Calculated properties

## LiNpSeS in R3m
r²SCAN shifted to the HSE06 gap results
ordinary-ray index of refraction at a wavelength of 589 nm: 2.59
n_c(589 nm): 2.49

## Cu2MgSiS4 in Pmn21, Si vacancy
r²SCAN with HSE06 band edges results
trap level E_t − E_v (+/2+): 0.49 eV
trap depth E_c − E_t (+/2+): 2.58 eV
trap level E_t − E_v (3−/2−): 1.98 eV
trap depth E_c − E_t (3−/2−): 1.08 eV
trap level E_t − E_v (4−/3−): 2.74 eV
trap depth E_c − E_t (4−/3−): 0.33 eV

## Ca3N2 in C2/m
r2SCAN results
elastic constant C44: 19.2 GPa
elastic constant C55: 31.4 GPa
elastic constant C66: 63.8 GPa
elastic constant C15: 3.0 GPa
elastic constant C25: 8.2 GPa
elastic constant C35: -3.9 GPa

## MnZnCo2Se4 in P-42m
HSE06 results
volume per atom: 24.3 Å³/atom

## K6TeO6 in R-3
r2SCAN results
main component V_zz of the EFG tensor at O: 12.3 ×10²¹ V/m²
O-site field-gradient asymmetry parameter: 0.08
magnitude of C_Q(O): 7.62 MHz
position of the highest-frequency peak in the oxygen NQR spectrum: 2.28 MHz

## PdSi/Si (111) contact, with Y segregated at the interface
r²SCAN with HSE06 band edges results
remark: this method failed its lab check
electron Schottky barrier: 0.67 eV
hole Schottky barrier: 0.45 eV

## Hf3IrAl3Ge2 in P-62m
r2SCAN results
magnitude of C_Q(Al): 8.53 MHz
position of the highest-frequency peak in the aluminum NQR spectrum: 2.50 MHz
main component V_zz of the EFG tensor at Ge: -5.54 ×10²¹ V/m²
Ge-site field-gradient asymmetry parameter: 0.00
magnitude of C_Q(Ge): 26.3 MHz
position of the highest-frequency peak in the germanium NQR spectrum: 4.38 MHz

## Ti3Pd4In in Pmma
r2SCAN results
J_s: 0.24 T
spin polarization of the density of states at the Fermi level: 33 %

## Ba2Pt3Si5 in Ibam
r2SCAN results
average QTAIM atomic volume of Ba: 22.6 Å^3
average QTAIM atomic volume of Pt: 24.1 Å^3
average QTAIM atomic volume of Si: 15.6 Å^3

## Sc2TeSe2 in Immm, neutral V_Te center, in the tellurium-rich limit
r²SCAN+rVV10 results
unrelaxed formation energy E_f: 3.72 eV

## Hf4CuSi4 in C2/m
r2SCAN results
mean net atomic charge of Hf from Bader analysis: 1.39 e
mean net atomic charge of Cu from Bader analysis: -0.57 e
mean net atomic charge of Si from Bader analysis: -1.25 e

## AgInS2 (101) [I-42d] with a Li2Se (110) [Fm-3m] overlayer
r²SCAN+rVV10 with HSE06 band edges results
VBO (Li2Se relative to AgInS2): -0.297 eV
CBO (Li2Se relative to AgInS2): 1.93 eV

## BiCuPdSe3 in P2_12_12_1, F_Se center, Wyckoff position 4a at (0.23, 0.13, 0.91), chemical potentials most favourable to the defect
r²SCAN with HSE06 band edges results
ΔE_f(q = +1) with the Fermi energy at the VBM: 0.80 eV
ΔE_f(q = -1) with the Fermi energy at the VBM: 2.30 eV
ΔE_f(q = -2) with the Fermi energy at the VBM: 3.49 eV

## calcium iridate in P6_322
r2SCAN results
remark: has imaginary modes; may be too low, without LO-TO splitting
phonon cut-off frequency ν_max: 653 1/cm

## hcp indium
r2SCAN results
volume per atom: 26.5 Å³/atom
measured: In (I4/mmm): volume = 25.49 Å³/atom (diffraction)

## CuAuF4 in P-1
r2SCAN results
mean net atomic charge of Cu from Bader analysis: 1.41 e
mean net atomic charge of Au from Bader analysis: 1.18 e
mean net atomic charge of F from Bader analysis: -0.65 e

## Rb2NiF4 in I4/mmm
r²SCAN+U results
heat of formation: -2.74 eV atom⁻¹

## gamma-LiAlSiO4
r2SCAN results
remark: signs depend on the cell's orientation
electro-optic tensor element r23: -0.15 pm/V
electro-optic tensor element r11: -0.14 pm/V
electro-optic tensor element r42: -0.09 pm/V
electro-optic tensor element r21: 0.04 pm/V

## C12H34N2Nd2O26P4 in P-1
r²SCAN+rVV10 results
remark: 4f levels left out
energy above the convex hull: 138 meV per atom
ρ: 2.28 g cm⁻³

## ZrPd2Pt in Cmcm
r2SCAN results
ρλ figure of merit along the worst transport axis: 40.7 ×10⁻¹⁶ Ω m²

## LuGa3SiGe3O14 in C2/m
SevenNet-0 (machine-learned potential) results
heat of formation: -2.00 eV atom⁻¹

## wurtzite gallium arsenide in P6_3mc
r2SCAN results
temperature derivative of thermal pressure in the a direction at 300 K: 1.4 MPa/K
b-axis thermal pressure coefficient at 300 K: 1.4 MPa/K
compressive thermal stress along c per unit temperature rise in a fixed cell at 300 K: 1.4 MPa/K

## ordered Mg0.6Cd0.4O in P4/nmm
r2SCAN results
volume per atom: 11.0 Å³/atom

## amorphous O-Ge (33.3 at.% Ge, balance O), Rh_Ge center, arithmetic mean over sites
HSE06 results
remark: this method missed its lab check; a learned potential made the glass
ε_vert(-1→0) − E_VBM: 2.15 eV
vertical charge transition level below the CBM, charge -1 to 0: 3.08 eV
ε_vert(-2→-1) − E_VBM: 3.64 eV
vertical charge transition level below the CBM, charge -2 to -1: 1.58 eV